First-principles data

formula & space group & case & theory & result \\
\hline
Sr2FeTaO6 & P21/c & pH: 7 & a Pourbaix diagram (r2SCAN+U, with tabulated energies of ions and oxides) & aqueous decomposition free energy ΔG$_{pbx}$ at 1.23 V and pH 7 0.15 eV atom⁻¹; atomic fraction lost to dissolution or gas evolution at pH 7 and 1.23 V (excluding O and H) 50 %; PBR based on oxygen-containing solid products (pH 7, 1.23 V) 0.5 \\
Cd$_{3}$KNa$_{2}$P$_{3}$ & P6$_{3}$/mcm & - & r²SCAN & rigidity modulus 19 GPa; Young's modulus 48 GPa \\
CoFeNi & P3m1 & -3% uniaxial strain parallel to [0001] & GGA-PBE & theoretical bandgap energy 0.00 eV \\
CaZrF6 & P42/m & - & an optimally tuned hybrid (PBE-based, with a spin-orbit correction) & theoretical direct–fundamental bandgap difference (optimally tuned hybrid functional) 0.08 eV \\